With r2SCAN meta-GGA, we obtain for MoAl3 [Immm] a unscreened plasma energy of free electrons of 3.07 eV, a lowest plasmon of 18.50 eV, a sunlight absorbed by an opaque piece of 53 %, a daylight through a 10 nm film of 18 % and a mean interband ε2 from 800 to 2500 nm of 12. With r2SCAN meta-GGA, we obtain for Ba2LaAsO6 [Fm-3m] (remark: without LO-TO splitting) a highest zone-center phonon frequency of 737 cm-1. With AM05, we obtain for D022-MgAl3 a volume of 17.4 Å³/atom. Experimentally, Sr3MgSi2O8 (monoclinic P21/a, P21/c) has a band gap of 5.96 eV (powder, diffuse reflectance spectroscopy). Calculations on Sr3MgSi2O8 [P-3m1] with r2SCAN meta-GGA yield a calculated band gap of 5.66 eV.